First-principles data

Q: What does DFT (r2SCAN) give for ScAl7N8 [Cm, no. 8]?
A: The dω/dP of the highest-frequency phonon is 4.1 cm-1/GPa, the Grüneisen parameter γ_i of the highest-wavenumber mode is 1.06, the minimum mode Grüneisen parameter for frequencies at or above 50 cm-1 is -0.57 and the volumetric elastic modulus is 198 GPa.

Q: What does r²SCAN+rVV10 give for ZnInGaSiOx glass (Zn:In:Ga:Si = 69:20:6:5) (remark: a learned potential made the glass)?
A: The mean Born effective charge of gallium is 2.79 e, the mean Born effective charge of indium is 3.14 e, the mean Born effective charge of oxygen is -2.03 e, the mean Born effective charge of silicon is 3.22 e and the mean Born effective charge of zinc is 2.09 e.

Q: What does DFT (r2SCAN) give for AgCd2AlSe4 [I-42m]?
A: The shear modulus (VRH average) is 16.71 GPa, the E_VRH is 45.53 GPa, the elastic stiffness coefficient c11 is 70.47 GPa, the elastic stiffness coefficient c12 is 48.42 GPa and the elastic stiffness coefficient c13 is 48.71 GPa.

Task: estimate the r²SCAN+rVV10 result for P-6m2 NbN(10-10) on Pm-3m FeNi3(110).
Answer: W_sep 2.72 J m-2, smallest cross-interface atomic separation 1.84 Å and work function of NbN minus that of FeNi3 1.32 eV

Q: What does HSEsol give for AlBN2 [Aem2, no. 39]?
A: The calculated bandgap energy is 3.38 eV.

Q: What does r²SCAN+rVV10 shifted to the HSE06 gap give for Cs2LiEuCl6 [Fm-3m, no. 225]?
A: The refractive index n (λ → ∞) is 1.74, the optical permittivity ε_opt is 3.02, the real part of the complex refractive index at 589 nm is 1.83, the lowest photon energy with direct absorption coefficient α_dir ≥ 1 μm⁻¹ is 2.43 eV, the calculated excess of the optical onset over the energy gap is 0.10 eV and the lowest photon energy with direct absorption coefficient α_dir ≥ 10 μm⁻¹ is 2.61 eV.

Q: What does DFT (r2SCAN) give for barium hexafluoroiridate(IV) (BaIrF6) [R-3m, no. 166] ((11-20) in-plane biaxial strain of -0.75%)?
A: The mean atomic volume is 14.6 Å³ per atom.
When unstrained BaIrF6 (R-3) is measured, the volume is 14.38 Å³/atom (293 K, diffraction).

Q: What does DFT (r2SCAN) give for Y8Sc [I4/mmm, no. 139]?
A: The volume scaling exponent of the magnetic moment is 1.25 and the bulk modulus is 38.9 GPa.